Simulation summary

UNaCs2Br6 (Fm-3m, cubic) by r2SCAN+U shifted to the HSE06 gap -> long-wavelength limit of the optical refractive index n_∞ 1.75, electronic part of the relative permittivity (ε_el) 3.08, index of refraction n for 589 nm light 1.81, Abbe no. 15, direct absorption edge (α = 1 μm⁻¹) 2.98 eV, calculated absorption onset relative to the band gap 0.03 eV
Hf2Sc3N4 (R-3m, rhombohedral), uniaxial strain ∥ [0001]: +1% by DFT (PBEsol) -> mean atomic volume 12.7 Å3/atom
Pb2LiBrCl4 (C2/m, monoclinic) by r2SCAN+rVV10 shifted to the HSE06 gap -> long-wavelength limit of the optical refractive index n_∞ 2.17, electronic part of the relative permittivity (ε_el) 4.70, index of refraction n for 589 nm light 2.26, Δn (long-wavelength limit) 0.157, optical birefringence at 589 nm 0.188, Abbe no. 18
AgCuHgSiSe4 (I-4), electrons by r2SCAN + spin-orbit coupling (remark: The undoped crystal's own electrons and holes change the coefficient by 10 μV/K or more up to 10¹⁸ per cm³ at 600 K and up to 10¹⁹ at 900 K, and the second set's often at heavier doping and lower temperature too. Those values hang on the gap, and on giving electrons and holes the same relaxation time. r2SCAN usually makes a gap too narrow. HSE06 gives these bands a gap of 0.80 eV) -> thermopower at 300 K for a doping level of 1e+18 cm⁻³ -147 μV/K, thermopower at 300 K for a doping level of 1e+19 cm⁻³ -58 μV/K, thermopower at 300 K for a doping level of 1e+20 cm⁻³ -51 μV/K
GaIn7Se4S4 (P3m1, trigonal) by evGW0@PBEsol -> calculated direct gap E_g,dir 1.401 eV
AlInAs2 (R3m, rhombohedral), 600 K by r2SCAN+rVV10 -> κ_L ∥ a (within one 100 nm grain) 6.7 W m⁻¹ K⁻¹, b-axis κ_ph within one 100 nm crystallite 6.7 W m⁻¹ K⁻¹, κ_L along c in a single 100 nm grain 4.3 W m⁻¹ K⁻¹
Al10NbW (P312, trigonal) by PET-OMat-S (machine-learned potential) -> lowest ω_opt(Γ) (< 0 if imaginary) 134.1 cm-1
L21 SnNi2Nb by DFT (r2SCAN) -> theoretical density 9.399 g/cc, mean nearest-neighbor separation 2.663 Å, cell length a 6.149 Å, Nb-site bond length averaged over the 8 nearest neighbours 2.663 Å [experimental value: density = 9.34 g/cm³ (AlCu2Mn type, powder, X-ray density), a = 6.157 Å (experimental value quoted from Waki et al.)]